DFT results

AgCdBi (C2/m), cell parameters taken from AgZnBi
functional: HSE06
remark: without LO-TO splitting
highest-frequency Γ mode without LO–TO splitting: 176 1/cm

TlGa3Cl8 (C2/m)
functional: r2SCAN+rVV10
remark: has imaginary modes; without LO-TO splitting
highest-frequency Γ mode without LO–TO splitting: 393 1/cm

TlNi2S2 (I4/mmm)
functional: r2SCAN
remark: without LO-TO splitting
highest-frequency Γ mode without LO–TO splitting: 314 1/cm

HfZr2MoN4 (P3m1)
functional: PBEsol
remark: without LO-TO splitting
highest-frequency Γ mode without LO–TO splitting: 619 1/cm

NaAgO2 (Cmcm)
functional: PBEsol
remark: without LO-TO splitting
highest-frequency Γ mode without LO–TO splitting: 588 1/cm

Cu2MnSiSe4 (Pmn21)
functional: r2SCAN
remark: without LO-TO splitting
highest-frequency Γ mode without LO–TO splitting: 409 1/cm

CaZnOSe (P63mc)
functional: r2SCAN
remark: without LO-TO splitting
highest-frequency Γ mode without LO–TO splitting: 606 1/cm

Ba2HfSe3S (Immm)
functional: r2SCAN+rVV10
remark: without LO-TO splitting
highest-frequency Γ mode without LO–TO splitting: 344 1/cm

NbW2Mo9 (Immm), +1.5% equibiaxial strain in (010), other strain components zero
functional: PBEsol
remark: without LO-TO splitting
highest-frequency Γ mode without LO–TO splitting: 259 1/cm

aluminum telluride (Cc)
functional: r2SCAN+rVV10
remark: without LO-TO splitting
highest-frequency Γ mode without LO–TO splitting: 361 1/cm

layered Li2MnO3 (C2/m)
functional: r2SCAN+U
remark: without LO-TO splitting
highest-frequency Γ mode without LO–TO splitting: 647 1/cm
observed: highest zone-centre phonon = 615 cm⁻¹ (monoclinic layered, powder, Raman spectroscopy)

RbO2F2 (C2/m)
functional: AM05
remark: doubtful: it relaxed to a cell whose proportions differ from the given one's by over 8%; without LO-TO splitting
highest-frequency Γ mode without LO–TO splitting: 1565 1/cm

MgHg2Se2S (Cmc21)
functional: r2SCAN+rVV10
remark: without LO-TO splitting
highest-frequency Γ mode without LO–TO splitting: 362 1/cm

Ra2MgF6 (I4/mmm)
functional: r2SCAN
remark: without LO-TO splitting
highest-frequency Γ mode without LO–TO splitting: 554 1/cm

TiSeTe (C2/m), cell parameters taken from HfSeTe
functional: r2SCAN+rVV10
remark: without LO-TO splitting
highest-frequency Γ mode without LO–TO splitting: 262 1/cm

W2NiAl3 (R-3m), uniaxial ε_[0001] = -4.5%, ε⊥ = 0
functional: EAM (force field)
remark: doubtful: it relaxed to a cell whose proportions differ from the given one's by over 8%; without LO-TO splitting
highest-frequency Γ mode without LO–TO splitting: 484 1/cm

BaCu2Sn (R-3m)
functional: PBEsol
remark: without LO-TO splitting
highest-frequency Γ mode without LO–TO splitting: 201 1/cm

Ca3SnTe4 (Pm-3m)
functional: r2SCAN+rVV10
remark: without LO-TO splitting
highest-frequency Γ mode without LO–TO splitting: 174 1/cm

GaB2P2Sb (P3m1)
functional: BEEF-vdW
remark: without LO-TO splitting
highest-frequency Γ mode without LO–TO splitting: 701 1/cm

double perovskite Ca2InTaO6
functional: PBEsol
remark: without LO-TO splitting
highest-frequency Γ mode without LO–TO splitting: 776 1/cm

Ti4GaSiN2 (P-6m2)
functional: PBEsol
remark: without LO-TO splitting
highest-frequency Γ mode without LO–TO splitting: 613 1/cm

ordered Mg0.75Hg0.25Te (P-43m), under 8 GPa
functional: PBEsol
remark: without LO-TO splitting
highest-frequency Γ mode without LO–TO splitting: 322 1/cm

α-PbO2-type manganese(II) fluoride
functional: r2SCAN+U
remark: without LO-TO splitting
highest-frequency Γ mode without LO–TO splitting: 472 1/cm
observed: MnF2 (rutile, P42/mnm): highest zone-centre phonon = 476 cm⁻¹ (single crystal, 298 K, B2g, highest Raman-active mode; infrared modes not listed, Raman scattering)

NiCuAl (Cmcm), +2.4% equibiaxial strain in (010), other strain components zero
functional: PET-OMat-S (machine-learned potential)
remark: without LO-TO splitting
highest-frequency Γ mode without LO–TO splitting: 307 1/cm